trigonal Co4Ni7Cu (space group P-3m1) by r2SCAN with spin–orbit coupling → magnetic polarization J (spin only) 1.11 T
tetragonal Cs2SeI4 (space group I4/mmm), -2.4% (001) biaxial strain by SOGGA → mean clamped-ion dielectric constant 3.993, n_avg (long-wavelength limit, mean over directions) 1.998
monoclinic Tl2InPaS4 (space group P2/m) by r2SCAN+rVV10 shifted to the HSE06 gap → RI (long-wavelength limit) 2.99, ε_inf 8.94, real part of the complex refractive index at 589 nm 3.32, long-wavelength birefringence 0.313, birefringence value (Δn) at λ = 589 nm 0.615, direct absorption onset at α = 1 μm⁻¹ 1.21 eV
B1 BaS by the RPA on formation and cohesion (on r2SCAN's orbitals) → energy of formation from the elements within the RPA -2.44 eV/atom, cohesive energy E_coh from ACFDT-RPA 4.70 eV/atom [measured: formation enthalpy -111.2 kcal/mol, or -2.411 eV/atom (291 K), cohesive energy 918 kJ/mol, or 4.76 eV per atom (heats of formation)]
monoclinic Cu2HgGeTe3S (space group Cm) by r2SCAN+rVV10 → occupied S 3p band center relative to the Fermi level -4.33 eV
YVO4 (space group I41/amd) by GAM → atomic volume 14 A^3/atom [measured: volume 13.28 Å³/atom (diffraction)]
HfZrBiAs (space group P63mc) by r²SCAN → Vzz(As) 0.84 ×10²¹ V/m², As quadrupolar asymmetry parameter ηQ 0.00, magnitude of CQ(As) 6.30 MHz, highest As NQR frequency 3.15 MHz
glassy Y2O3, Ga atom occupying an Y site (Ga_Y), site-averaged by r²SCAN (remark: the same calculation in HSE06 failed its lab check; a learned potential made the glass) → ε(+/0) − Ev 0.27 eV, ε(0/−) − Ev 3.50 eV, ε(−/2−) − Ev 2.70 eV, ε(0/2−) − Ev 3.10 eV
cubic LaRu4P12 (space group Im-3) by r²SCAN → modulus of rigidity 111 GPa, E-modulus 274 GPa
rhombohedral TlCaTeBr (space group R3m) by r2SCAN+rVV10 → Ca–Br nearest-neighbor distance 2.99 angstrom, Ca–Te nearest-neighbor distance 3.11 angstrom, Tl–Te nearest-neighbor distance 3.22 angstrom
tetragonal Zr4Ta3 (space group I4/mmm) by r²SCAN → resistivity × MFP, worst axis 17.1 ×10⁻¹⁶ Ω m²
monoclinic FrPuSbO6 (space group C2/m) by r²SCAN → electron m* at 3° relative to the c axis 1.1 m0, effective electron mass in the b direction 1.7 m0, electron mass in a direction 3° away from the perpendicular to the b–c plane 2.0 m0
m-ZrO2, As atom occupying an O lattice site (As_O), crystallographic site 4e, x/a = 0.43, y/b = 0.17, z/c = 0.66 by r2SCAN with HSE06 band edges (remark: further charges may be stable) → emission linewidth at 300 K for hole capture by the -1 charge state 0.61 eV
α-GeTe (space group R3m), interstitial Ge (Ge_i) by r2SCAN+rVV10 with HSE06 band edges → ε(2+/0) − Ev 0.15 eV, Ec − ε(2+/0) 0.57 eV, ε(0/−) − Ev 0.47 eV, Ec − ε(0/−) 0.26 eV
triclinic RbFeNpN3 (space group P-1) by r2SCAN shifted to the HSE06 gap → calculated energy difference ΔE (absorption onset minus band gap) 0.00 eV, direct absorption onset at α = 10 μm⁻¹ 1.71 eV, α_dir(589 nm) 24 per μm, maximum theoretical PV efficiency for a 0.5-micrometer-thick absorber (direct absorption only) 29.2 %
F-43m GaSb(110) on F-43m SiGe(110) by r2SCAN+rVV10 with HSE06 band edges → valence band offset ΔEv (positive if lower in SiGe) -0.0372 eV, conduction band offset ΔEc (positive if lower in SiGe) -0.431 eV